{"formula": "cubic Rb2PdH6", "sg": "Fm-3m, No. 225", "case": "under uniaxial strain of +0.8% in the [110] direction", "xc": "HSE06+BSE", "lowest bright exciton energy [eV]": 3.830, "refractive index n at 589 nm with electron-hole interaction": 1.970}
{"formula": "L12-ordered AgCu3", "xc": "DFT-r2SCAN", "volume [Å³/atom]": 12.9}
{"formula": "tetragonal ZnInGaTe4", "sg": "I-4, No. 82", "xc": "r2SCAN and r2SCAN+rVV10", "static k value": 11.8}
{"formula": "tetragonal MgAs2O6", "sg": "P-421m, No. 113", "xc": "SevenNet-0 (machine-learned potential)", "bulk modulus B [GPa]": 144}
{"formula": "hexagonal Ti5Ir3", "sg": "P63/mcm, No. 193", "xc": "DFT-r2SCAN", "enthalpy of formation [eV atom⁻¹]": -0.77}
{"formula": "tetragonal Pt5TlSi", "sg": "P4/mmm, No. 123", "xc": "DFT-r2SCAN", "intraband plasma frequency Ωp [eV]": 4.6, "RMS Fermi speed [×10⁶ m/s]": 0.54, "ω_log [meV]": 9.1, "coupling-weighted RMS phonon energy [meV]": 13, "λ⟨(ħω)²⟩ [meV²]": 60, "phonon energy ħω where cumulative λ(ω) reaches λ/2 [meV]": 8.7}
{"formula": "rhombohedral YCuAu4Zn2", "sg": "R-3m, No. 166", "xc": "DFT-r2SCAN", "volume-normalised absorption cross-section of a small spherical particle in water over 400–700 nm [μm²/μm³]": 24, "volume-normalised absorption cross-section of a small spherical particle in water over 700–1350 nm [μm²/μm³]": 3.0}
{"formula": "tetragonal VCo5Ga2", "sg": "I4/mmm, No. 139", "xc": "r2SCAN with spin–orbit coupling", "net spin magnetization [T]": 0.91}
{"formula": "AuGaS2", "sg": "Pc", "xc": "DFT-r2SCAN", "electron band mass [m_0]": 0.43}
{"formula": "trigonal La2STeH2", "sg": "P-3m1, No. 164", "xc": "DFT-PBEsol", "electron band mass [m_0]": 0.31}
{"formula": "GaAl3N4", "sg": "P-43m", "xc": "GW (G₀W₀@PBE)", "calculated bandgap [eV]": 4.75, "experiment": "Al0.75Ga0.25N (alloy, wurtzite, P63mc): band gap = 5.25 eV (film, 300 K, deep-UV photoluminescence)"}
{"formula": "orthorhombic La8Nb7O22", "sg": "Ccc2, No. 37", "case": "(010) surface plane, outermost layer NbO2, subsurface La2O2", "xc": "DFT-r2SCAN", "average surface stress (fxx + fyy)/2 (positive in tension) [N/m]": 0.0}